Simulation summary

When ScMgRhPt [P4/nmm] is calculated with r2SCAN, the calculated density is 9.50 g/cm3, the formation energy ΔE_cp relative to the most competing phases is -10 meV/atom, the E_coh per atom is 5.23 eV per atom and the density of states at the Fermi energy is 0.27 per eV per atom.
We ran r2SCAN on KCuTe [P4/nmm] and found that its volume is 27.1 Å^3/atom. In experiments on KCuTe (P63/mmc), the volume is 28.57 Å³/atom (diffraction).
When Na3LiCl4 [P-43m] is calculated with MS2 (remark: doubtful), the harmonic mean of the directional hole effective masses is 2.370 mₑ.
When rock-salt rubidium iodide [Fm3̄m] is calculated with PBE, the Voigt–Reuss–Hill shear modulus is 4.84 GPa, the polycrystalline Young's modulus (Hill) is 12.38 GPa, the elastic constant C11 is 21.77 GPa, the elastic constant C12 is 3.20 GPa and the elastic constant C44 is 3.02 GPa. When it is measured, the shear modulus is 5.03 GPa, the Young's modulus is 13.04 GPa (NaCl structure, polycrystal, 298 K, Voigt-Reuss-Hill average of single-crystal constants, from single-crystal elastic constants), the C11 is 25.56 GPa (cubic, single crystal, 300 K), the C12 is 3.75 GPa (rock salt, single crystal) and the C44 is 2.9 GPa (rocksalt, low-temperature limit).